{"compound": "SbSBr", "space_group": "Pnma", "measured": "band gap = 2.22 eV", "method": "HSE06 hybrid DFT", "calculated lowest direct bandgap [eV]": 2.58}
{"compound": "SrFe(SO4)2", "space_group": "C2/m", "method": "r²SCAN+U", "calculated lowest direct bandgap [eV]": 3.59}